Aluminum's first ionisation energy is 578 kJ/mol. Silicon has a first ionisation energy of 787 kJ/mol. Phosphorus's first ionisation energy is 1012 kJ/mol. Sulfur has a first ionisation energy of 1000 kJ/mol. Tables give the first ionisation energy of chlorine as 1251 kJ/mol. In the gas phase, argon has a first ionisation energy of 1521 kJ/mol as a free atom.